First-principles data

We ran r²SCAN shifted to the HSE06 gap on CaAlSiO4F (C2/c) and found that its refractive index (589 nm, 24° from c) is 1.64, its refractive index n at 48° from [100] (λ = 589 nm) is 1.65 and its n_b(589 nm) is 1.66.

When K4P4O8N4H4·4H2O (P2_1/c) is calculated with r²SCAN shifted to the HSE06 gap, the refractive index n at 53° from [100] (λ = 589 nm) is 1.54, the n_b(589 nm) is 1.55 and the refractive index (589 nm, 27° from c) is 1.56.

When AlAsS3 (C2/m) is calculated with r²SCAN+rVV10 shifted to the HSE06 gap, the refractive index (589 nm, 5° from c) is 2.31, the refractive index at 589 nm nearly normal to the bc plane is 2.63 and the n_b(589 nm) is 2.64.

When scandium nickel platinum antimonide (Sc2NiPtSb2) (Pm) is calculated with r²SCAN shifted to the HSE06 gap, the n_b(589 nm) is 4.76, the refractive index for 589 nm light polarised parallel to the c-axis is 4.76 and the index of refraction for 589 nm light polarized perpendicular to the bc-plane is 4.87.

When indium oxide (In2O3) (Pnma) is calculated with r²SCAN shifted to the HSE06 gap, the refractive index for 589 nm light polarised parallel to the a-axis is 2.45, the n_b(589 nm) is 2.37 and the refractive index for 589 nm light polarised parallel to the c-axis is 2.40. As measured, In2O3 (Ia-3) has a refractive index of 1.95 (at 1250 nm) and a refractive index of 2.093 (at 589.3 nm, minimum-deviation prism).

We ran r²SCAN+rVV10 shifted to the HSE06 gap on Np2O5Cl4 (P-1) and found that its refractive index n at 35° from [100] (λ = 589 nm) is 2.01, its refractive index (589 nm, 13° from c) is 2.55 and its n(589 nm) at 46° from the b axis is 2.80.

When sodium lead indium chloride (NaPbInCl6) (P-31c) is calculated with r²SCAN+rVV10 shifted to the HSE06 gap, the index of refraction at 589 nm for light polarized perpendicular to the c-axis is 1.94 and the refractive index for 589 nm light polarised parallel to the c-axis is 1.92.

We ran r²SCAN+rVV10 shifted to the HSE06 gap on CdSb2H4F16 (P-1) and found that its n(589 nm) at 28° from the b axis is 1.43, its refractive index n at 24° from [100] (λ = 589 nm) is 1.44 and its refractive index (589 nm, 15° from c) is 1.46.